* Ba1 In1 Mg1 (P4/nmm, No. 129): r²SCAN elastic constant C11 55.7 GPa, elastic constant C12 11.3 GPa, elastic constant C13 17.9 GPa, elastic constant C33 38.4 GPa, elastic constant C44 14.4 GPa, elastic constant C66 20.8 GPa
* B20 CoSi (P213): r²SCAN elastic constant C11 418 GPa, elastic constant C12 161 GPa, elastic constant C44 135 GPa; vs expt.: C11 354.3 GPa (single crystal, 6.5 K, sound velocities), C12 131.3 GPa (single crystal, 300 K), C44 118.5 GPa (single crystal, 6.5 K, sound velocities)
* Pd3Au3Zn2 (P-62m): r²SCAN elastic constant C11 214 GPa, elastic constant C12 138 GPa, elastic constant C13 125 GPa, elastic constant C33 187 GPa, elastic constant C44 51.9 GPa
* Ca1 O6 Sb1 W1 (C2/c, No. 15): r2SCAN+U elastic constant C11 203 GPa, elastic constant C12 164 GPa, elastic constant C13 59.4 GPa, elastic constant C22 228 GPa, elastic constant C23 53.9 GPa, elastic constant C33 104 GPa
* Hf1 Ru1 Ta2 (Immm, No. 71): r²SCAN elastic constant C11 360 GPa, elastic constant C12 156 GPa, elastic constant C13 111 GPa, elastic constant C22 363 GPa, elastic constant C23 130 GPa, elastic constant C33 329 GPa
* Mn3Fe2Sn(PO4)6 (P1): r2SCAN+U elastic constant C11 210 GPa, elastic constant C12 108 GPa, elastic constant C13 98.6 GPa, elastic constant C22 216 GPa, elastic constant C23 103 GPa, elastic constant C33 207 GPa
* Er4(Te4O10)(SO4)4 (P-1): r²SCAN elastic constant C45 -0.9 GPa, elastic constant C46 -0.4 GPa, elastic constant C56 -0.2 GPa
* Ba1 Cu1 In2 Sn1 (I4mm, No. 107): r²SCAN elastic constant C11 78.1 GPa, elastic constant C12 28.2 GPa, elastic constant C13 41.0 GPa, elastic constant C33 70.2 GPa, elastic constant C44 33.9 GPa, elastic constant C66 31.9 GPa
* Ga3 Ni7 (C2/m, No. 12): r²SCAN elastic constant C46 5.8 GPa
* Ag2 Bi1 In1 S4 (Pmn21, No. 31): r2SCAN+rVV10 elastic constant C44 4.4 GPa, elastic constant C55 11.1 GPa, elastic constant C66 13.6 GPa
* B1 Pt4 (R-3m, No. 166): r²SCAN elastic constant C11 377 GPa, elastic constant C12 209 GPa, elastic constant C13 171 GPa, elastic constant C33 348 GPa, elastic constant C44 24.8 GPa, elastic constant C14 -2.0 GPa
* In1 N4 Re1 Sr2 (P-1, No. 2): r²SCAN elastic constant C45 3.8 GPa, elastic constant C46 2.2 GPa, elastic constant C56 2.2 GPa
* B2 O5 Sr2 (P-1, No. 2): r²SCAN elastic constant C45 -10.7 GPa, elastic constant C46 11.2 GPa, elastic constant C56 -4.2 GPa
* Co3 Cr1 O8 (C2/m, No. 12): r2SCAN+U+rVV10 elastic constant C11 54.0 GPa, elastic constant C12 39.5 GPa, elastic constant C13 52.1 GPa, elastic constant C22 292 GPa, elastic constant C23 105 GPa, elastic constant C33 268 GPa
* Pb1 Se3 (P21/m, No. 11): r2SCAN+rVV10 elastic constant C46 1.4 GPa
* C12H8FeN4S2 (C2/c, No. 15): r2SCAN+rVV10 elastic constant C11 22.4 GPa, elastic constant C12 5.1 GPa, elastic constant C13 21.0 GPa, elastic constant C22 217 GPa, elastic constant C23 7.5 GPa, elastic constant C33 51.3 GPa
* Cs2 O2 Pb1 (P-1, No. 2): r2SCAN+rVV10 elastic constant C11 46.8 GPa, elastic constant C12 15.3 GPa, elastic constant C13 18.2 GPa, elastic constant C22 33.1 GPa, elastic constant C23 12.9 GPa, elastic constant C33 33.6 GPa
* IrSi3P3 (P21): r²SCAN elastic constant C44 87.6 GPa, elastic constant C55 104 GPa, elastic constant C66 69.1 GPa, elastic constant C15 -2.3 GPa, elastic constant C25 -3.0 GPa, elastic constant C35 -0.3 GPa
* CaAgSF (P4/nmm): r²SCAN elastic constant C11 130 GPa, elastic constant C12 51.8 GPa, elastic constant C13 49.5 GPa, elastic constant C33 97.0 GPa, elastic constant C44 29.4 GPa, elastic constant C66 38.9 GPa
* Y2ZnRhO6 (P21/c): r²SCAN elastic constant C11 260 GPa, elastic constant C12 158 GPa, elastic constant C13 122 GPa, elastic constant C22 311 GPa, elastic constant C23 156 GPa, elastic constant C33 242 GPa
* Sr2Ir2Cu (Immm): r²SCAN elastic constant C11 149 GPa, elastic constant C12 81.1 GPa, elastic constant C13 37.2 GPa, elastic constant C22 236 GPa, elastic constant C23 55.8 GPa, elastic constant C33 119 GPa
* Cu1 Mg1 Rb1 Se2 (Cmme, No. 67): r2SCAN+rVV10 elastic constant C44 18.4 GPa, elastic constant C55 13.2 GPa, elastic constant C66 5.6 GPa
* Ba2La4CuPtO10 (Cmmm): r²SCAN elastic constant C11 214 GPa, elastic constant C12 80.7 GPa, elastic constant C13 87.8 GPa, elastic constant C22 203 GPa, elastic constant C23 67.3 GPa, elastic constant C33 231 GPa
* Cu1 H12 N2 O6 Sn1 (P-1, No. 2): r2SCAN+rVV10 elastic constant C45 1.6 GPa, elastic constant C46 1.9 GPa, elastic constant C56 -1.8 GPa